First-principles data

HSE06 + spin-orbit coupling run on AlAs0.5P0.5/In0.3125Ga0.6875P on AlAs0.5P0.5(110) finished: conduction band step from AlAs0.5P0.5 to In0.3125Ga0.6875P = 0.428 eV, valence band step from In0.3125Ga0.6875P to AlAs0.5P0.5 = -0.343 eV, computed Eg(AlAs0.5P0.5) = 2.064 eV, computed Eg(In0.3125Ga0.6875P) = 2.149 eV
DFT-HSE06 run on Ca5Ge3O [I4/mcm] finished: max abs(m) in Ge atomic spheres = 0.14 μ_B
DFT-r2SCAN run on YTi2Mn3 [#123] (remark: doubtful) finished: lowest Γ-point phonon frequency excluding acoustic modes (imaginary reported as negative) = 69.82 cm^-1
vdW-DF3-opt2 run on C15 TaCo2 [Fd-3m] finished: formation energy from the elements = -0.24 eV atom⁻¹
DFT-r2SCAN run on Cu2ZnSiTe2S2 [#42] finished: C44 = 38.6 GPa, C55 = 41.5 GPa, C66 = 18.6 GPa
DFT-HSE06 run on Cs3Nd2DyO6 [C2/m] (remark: 4f levels left out) finished: computed minimum vertical gap between the valence and conduction bands = 4.02 eV
DFT-r2SCAN run on Ca3SiO5 [P63mc] finished: energy offset between the first and second valence bands = 1.22 eV
r2SCAN + spin-orbit coupling run on BaMgAs2 [#42] (remark: The undoped crystal's own electrons and holes change the coefficient by 10 μV/K or more up to 10²⁰ per cm³ at 300 K, up to 10²¹ at 600 K and up to 10²¹ at 900 K, and the second set's often at heavier doping and lower temperature too. Those values, of which some even have their sign reversed, hang on the gap, and on giving electrons and holes the same relaxation time. r2SCAN usually makes a gap too narrow. HSE06 gives these bands a gap of 0.12 eV) finished: undoped thermopower at 300 K with ∇T along c = -112 μV K⁻¹, undoped thermopower at 600 K with ∇T along c = -104 μV K⁻¹, undoped thermopower at 900 K with ∇T along c = -112 μV K⁻¹
DFT-r2SCAN run on NaNpO2(OH)2 [#19] finished: C11 = 68.6 GPa, C12 = 38.8 GPa, C13 = 49.7 GPa, C22 = 132 GPa, C23 = 24.3 GPa, C33 = 78.9 GPa
DFT-r2SCAN run on Y2CoRu3 [#166] finished: C11 = 215 GPa, C12 = 167 GPa, C13 = 101 GPa, C33 = 231 GPa, C44 = 43.4 GPa, C14 = 10.2 GPa
r2SCAN+D3(BJ) run on C6H10N4O [P-1] finished: average volume per atom = 9.9 Å^3/atom [observed: volume = 10.34 Å³/atom (123 K, diffraction)]
r2SCAN+U run on SrMoF6 [#149] finished: effective mass of electrons = 14.00 m_0
DFT-r2SCAN run on La2MgAg4Zn3 [#115] finished: plasma energy = 4.89 eV, RMS Fermi velocity = 5.36 ×10⁵ m/s, ρ·λ = 11.7 ×10⁻¹⁶ Ω m², minimum unscreened plasma frequency = 4.63 eV, ωp,max = 5.02 eV, best-axis ρλ = 10.8 ×10⁻¹⁶ Ω m²
DFT-r2SCAN run on Ba2PdAl3 [#194] finished: plasma energy = 3.57 eV, RMS Fermi velocity = 4.74 ×10⁵ m/s, ρ·λ = 19.8 ×10⁻¹⁶ Ω m², minimum unscreened plasma frequency = 3.51 eV, ωp,max = 3.70 eV, best-axis ρλ = 17.9 ×10⁻¹⁶ Ω m²
r2SCAN with HSE06's shift run on amorphous germanium-tellurium-selenium (26 at.% Ge, 5 at.% Te and 69 at.% Se) (remark: a learned potential made the glass; this method failed a lab check: Tauc gap, between like materials) finished: computed Tauc gap = 1.774 eV
DFT-PBEsol run on Sr4BiP2 [#122], Eu(Sr), 1 in 16 finished: unit-cell edge length a = 9.465 Å, cell parameter along the c axis = 9.361 Å, average distance from the impurity site to the 8 nearest atoms = 3.269 Å, volumetric strain based on volume per atom = -0.741 %